[r2SCAN] MgNi3C (Pm-3m): wavenumber shift per unit pressure of the highest-lying mode = 6.5 cm-1/GPa, mode Grüneisen parameter γ(ω_max) = 2.14, lowest mode Grüneisen constant from 50 cm-1 upwards = 0.2, incompressibility = 188 GPa; vs expt.: bulk modulus 156.9 GPa (powder, synchrotron XRD in a diamond anvil cell to 32 GPa)
[PBEsol] ordered Ag₂TiSTe₁.₅Se₀.₅ (P1): lowest zone-centre optic mode frequency (negative when imaginary) = 34.16 cm^-1
[OFR2] Ta₂NiGe (P2₁/m) (remark: doubtful: it includes the strain energy of another functional's geometry): formation enthalpy = -0.3 eV atom⁻¹
[r2SCAN+U] KNaFeSi₄O₁₀ (P-1): net magnetization = 0.2 μ_B/atom